First-principles data

Task: estimate the DD-r²SCANH with spin-orbit coupling result for Ba2Ta2O7 [Imma].
Answer: theoretical bandgap energy 5.18 eV

Q: What does hybrid DFT (HSE06) give for BaNaMg2In2 [P-3m1] (on the lattice of BaCaMg2In2)?
A: The theoretical bandgap energy is 0.00 eV.

Q: What does r²SCAN + spin-orbit coupling give for mobile electrons in PbB2O3F2 [P31m]?
A: The thermoelectric power at 600 K and a carrier density of 1e+18 cm⁻³ is -773 μV/K, the thermoelectric power at 600 K and a carrier density of 1e+19 cm⁻³ is -574 μV/K, the thermoelectric power at 600 K and a carrier density of 1e+20 cm⁻³ is -377 μV/K and the thermoelectric power at 600 K and a carrier density of 1e+21 cm⁻³ is -188 μV/K.

Task: estimate the DFT (r2SCAN) result for YRh2B [P6222].
Answer: per-atom electron population of the occupied Y(4d) states 1.9, yttrium 4d band centre (filled states only, Fermi level at zero) -2.57 eV, per-atom electron population of the occupied Rh(4d) states 8.3, rhodium 4d band centre (filled states only, Fermi level at zero) -2.59 eV, per-atom electron population of the occupied B(2p) states 2.3 and boron 2p band centre (filled states only, Fermi level at zero) -3.80 eV

Task: estimate the DFT (r2SCAN) result for Ce2US5 [Pnma].
Answer: valence-band effective DOS at 300 K 2.5e+20 per cm³, separation of the two highest valence bands in the VBM spin channel 0.00 eV and separation of the valence-band edges of the two spin channels 1.10 eV

Q: What does DFT (r2SCAN) give for PbReO4Cl [Pmn21] (remark: signs depend on the cell's orientation)?
A: The e15 is 0.72 C/m², the e24 is 0.36 C/m², the e31 is 0.92 C/m², the e32 is 0.81 C/m² and the e33 is 1.61 C/m².

Task: estimate the r²SCAN+rVV10 result for TiGeSe6 [C2/m].
Answer: electron effective mass along the b axis 0.16 m_e, electron effective mass me* at 5° from c 0.17 m_e and effective electron mass at 5° to the a* axis 1.7 m_e

Task: estimate the DFT (r2SCAN) result for Ti3TaRh2 [P4/mmm].
Answer: DOS(EF) 0.67 per eV per atom

Task: estimate the r²SCAN+rVV10 result for the I-42d copper aluminum disulfide (110)/Pm-3m strontium zirconate (110) interface.
Answer: interfacial work of separation 1.42 J m⁻², closest atomic contact across the interface 1.73 Å and interface dipole potential 1.07 eV

Q: What does r²SCAN+rVV10 give for Tl3GaCr2Te6 [C2/m]?
A: The magnetization is 0.21 T and the spin polarisation at the Fermi level is -1 %.

Task: estimate the DFT (r2SCAN) result for the (001) facet of BiAuOTe [P4/nmm] (terminated by half a layer of Au over Te).
Answer: mean in-plane tensile surface stress -4.1 N/m

Task: estimate the r²SCAN+rVV10 with HSE06 band edges result for a barium-on-zirconium antisite in perovskite barium zirconium trisulfide (remark: further charges may be stable).
Answer: (0/−2) thermodynamic transition level above the valence band edge 1.35 eV and (0/−2) thermodynamic transition level below the conduction band edge 0.46 eV

Task: estimate the r²SCAN+rVV10 result for Rb2SeCl6 [Fm-3m].
Answer: mean on-site force constant Φii of Rb 23 N/m, mean on-site force constant Φii of Se 212 N/m and mean on-site force constant Φii of Cl 59 N/m

Task: estimate the DFT (r2SCAN) result for RbGd3F10 [P63mc].
Answer: theoretical bandgap energy 6.39 eV

Q: What does DFT (r2SCAN) give for BaCu2GeS4 [P3121] (-0.8% biaxial strain in the (0001) plane)?
A: The theoretical bandgap energy is 1.49 eV.
In the lab, unstrained BaCu2GeS4 (P3121) shows a band gap of 2.47 eV (powder).

Task: estimate the r²SCAN+rVV10 shifted to the HSE06 gap result for PdTeCl2 [P-1].
Answer: theoretical energy difference ΔE (absorption onset minus band gap) 0.22 eV, direct absorption edge (α = 10 μm⁻¹) 2.21 eV, direct-transition absorption coefficient α(589 nm) 5.6 per μm and maximum theoretical PV efficiency for a 0.5-micrometer-thick absorber (direct absorption only) 21.7 %

Q: What does DFT (r2SCAN) give for CoCu3 [P-6m2]?
A: The bulk modulus B is 169 GPa.

Task: estimate the DFT (r2SCAN) result for TiW2 [P-3m1].
Answer: intrinsic resistivity at 300 K 15.7 uOhm cm

Task: estimate the DFT (r2SCAN) result for MgAgAs-type LuNiSb.
Answer: cell volume per atom 20.1 A^3/atom
In the lab, LuNiSb (F-43m) shows a volume of 20.04 Å³/atom (diffraction).

Q: What does r²SCAN+rVV10 give for Sn3Br5Cl [Cmmm]?
A: The formation energy relative to the convex hull is 72 meV per atom, the cohesive energy is 2.95 eV per atom, the theoretical density is 4.17 g cm⁻³ and the E_form (SOC) is -0.817 eV per atom.

Task: estimate the r²SCAN+rVV10 result for BiGa2Se4 [P4/nnc].
Answer: bulk modulus B 25.0 GPa

Task: estimate the DFT (r2SCAN) result for Nb6Ru2Al [C2/m].
Answer: formation energy -0.30 eV per atom

Q: What does PBE0 give for ordered Ba0.8Sr0.2O [I4/m]?
A: The cell volume per atom is 20.4 A^3/atom.

Task: estimate the hybrid DFT (HSE06) result for MgCdS2 [P3m1].
Answer: theoretical direct gap Eg^dir 2.70 eV and theoretical band-gap energy (incl. SOC) 2.68 eV